formula & space group & case & theory & remark & result & expt. \\
\hline
D022 VAl3 & I4/mmm & +2% biaxial strain in the (110) plane & HSE06 hybrid DFT & - & electronic density of states near the Fermi level (within about 0.2 eV) 0.119 states/eV per atom; E_strained − E_unstrained 11.55 meV per atom; average in-plane stress (tensile positive) 6.221 GPa & - \\
Al on top of Ga₂AsSb(110) & - & - & r2SCAN with HSE06 band edges & this method failed a lab check: a barrier's change between two contacts on one III–V crystal; this method failed a lab check: a barrier's change between two nitrides or other such compounds on Si or Ge & n-type Schottky barrier height 0.177 eV; p-type Schottky barrier height 0.235 eV & - \\
K2PdSe2 & Immm & - & r2SCAN+rVV10 shifted to the HSE06 gap & - & computed onset–gap separation (E_onset − E_gap) 0.78 eV; direct absorption edge (α = 10 μm⁻¹) 2.65 eV; optical absorption coefficient for vertical transitions at a wavelength of 589 nm 0.00 per μm; limiting efficiency of a 0.5-micrometre-thick solar cell based on the direct absorption spectrum 8.2 % & - \\
LaRh2Al2 & I4/mmm & - & r2SCAN meta-GGA & - & PDOS(EF) of lanthanum 5d orbitals per eV per atom of La 0.51; PDOS(EF) of lanthanum 4f orbitals per eV per atom of La 0.088; PDOS(EF) of rhodium 4d orbitals per eV per atom of Rh 0.39; PDOS(EF) of aluminum 3p orbitals per eV per atom of Al 0.38 & - \\
Sr2YO3 & Immm & - & r2SCAN meta-GGA & - & compression modulus 84 GPa & - \\
orthorhombic Na₂O & No. 62 & - & PET-MAD-S 1.6 (machine-learned potential) & - & average volume per atom 12.9 A^3/atom & Na2O (Fm-3m): volume = 14.25 Å³/atom (diffraction) \\
trigonal Bi₂Ca₂Sr & No. 164 & - & r2SCAN+rVV10 & - & average Bader charge of Sr 1.42 e; average Bader charge of Ca 1.37 e; average Bader charge of Bi -2.08 e & - \\
trigonal Cl₆InMgPu & No. 163 & - & r2SCAN+U & - & number of electrons in occupied 5s states per In atom 2.0; In 5s-band center vs. VBM (occupied states) -1.95 eV; number of electrons in occupied 5p states per In atom 0.6; number of electrons in occupied 6d states per Pu atom 1.8; number of electrons in occupied 5f states per Pu atom 5.2; Pu 5f-band center vs. VBM (occupied states) -0.57 eV & - \\
Eu2PBr & R-3m & +2% uniaxial strain along [11-20] & DFT (PBEsol) & doubtful: the average over energy may be far from the value at the Fermi level itself, and can even change the other way & electronic density of states near the Fermi level (within about 0.2 eV) 2.629 states/eV per atom & - \\
rhombohedral Gd₆O₁₂Tc & No. 148 & - & r2SCAN meta-GGA & - & density of states effective mass for electrons 5.9 m_0; effective density of states in the conduction band at 300 K 3.6e+20 cm^-3; CB1–CB2 separation within the CBM spin channel 0.00 eV; energy offset to the CBM of the other spin channel 0.40 eV; hole effective mass 8.8 m_0; valence band DOS mass 12 m_0 & - \\
tetragonal GeO₄Sr₂ & No. 139 & (001) plane strained biaxially by +2% & r2SCAN meta-GGA & - & average volume per atom 13.3 A^3/atom & - \\
AsGa & - & Fe incorporated on the Ga sublattice (Fe_Ga) & r2SCAN with HSE06 band edges & - & FWHM at 300 K of the luminescence from electron capture by a centre of charge 0 0.20 eV & - \\
cubic Ag₃F₁₂Pb₄ & No. 204 & - & HSE06 hybrid DFT & - & computed energy gap 0.00 eV & - \\
Sr2ZrO2S2 & I4/mmm & - & DFT (PBEsol) & - & elastic stiffness constant C13 31.73 GPa; elastic stiffness constant C33 130.1 GPa; elastic stiffness constant C44 35.94 GPa; median of the optical transition energies 6.302 eV; Hill-averaged Poisson ratio 0.244; aggregate compressional wave velocity VP 6.007 km s⁻¹ & - \\
monoclinic As₂O₈SrV(111̄) & No. 12 & top layer O, then As, O and O, from the bulk band edges & HSE06 hybrid DFT & - & surface ionisation energy 8.46 eV & - \\
Bi2GeTe4 & R-3m & Te vacancy, site 6c at 0 0 0.13 & r2SCAN+rVV10 with HSE06 band edges & further charges may be stable & ZPL energy for electron capture by the -1 charge state 0.69 eV; reorganization energy for electron capture by the q = -1 defect 0.39 eV; mean phonon energy ħω for electron capture at q = -1 6 meV; lower limit on the Huang–Rhys factor for electron capture by a center of charge -1 61.5; classical barrier for nonradiative electron capture in the -1 charge state 0.06 eV & - \\
orthorhombic F₂₂Sr₅Zr₃ & No. 18 & - & r2SCAN meta-GGA & - & total magnetic moment per atom 0.00 μB/atom & - \\
rock-salt AsGd & - & - & r2SCAN0 & in its own antiferromagnetic order & total magnetic moment per atom 0.00 μB/atom & - \\
tetragonal Ni₂Si₂Th & No. 139 & - & r2SCAN meta-GGA & - & modulus of rigidity 82.0 GPa; Young's modulus 210 GPa; Poisson ratio 0.28; mass per unit volume 8.54 g cm⁻³; modulus of hydrostatic compression 160 GPa; universal anisotropy index A^U 0.05 & density = 8.49 g/cm³ (ThCr2Si2 type, X-ray density, X-ray diffraction) \\
monoclinic Se₃Ta₂ & No. 12 & - & r2SCAN+rVV10 & - & elastic stiffness constant C11 44.5 GPa; elastic stiffness constant C12 10.1 GPa; elastic stiffness constant C13 12.3 GPa; elastic stiffness constant C22 216 GPa; elastic stiffness constant C23 34.0 GPa; elastic stiffness constant C33 236 GPa & - \\
tetragonal InRhY₂ & No. 123 & - & r2SCAN meta-GGA & - & average Bader charge of Y 1.54 e; average Bader charge of Rh -1.89 e; average Bader charge of In -1.19 e & - \\
hexagonal Sb₃Y₃Zr₂ & No. 193 & - & r2SCAN+rVV10 & - & density of states at the Fermi level with spin-orbit coupling 0.52 per eV per atom & - \\
trigonal IrLaO₆Pd & No. 163 & - & r2SCAN meta-GGA & - & CBM effective mass 18.00 m_0 & - \\
LaOCl/SnSe₂ heterobilayer & - & - & r2SCAN+rVV10 with HSE06 band edges & - & conduction band offset (top layer relative to the bottom layer) 2.88 eV & - \\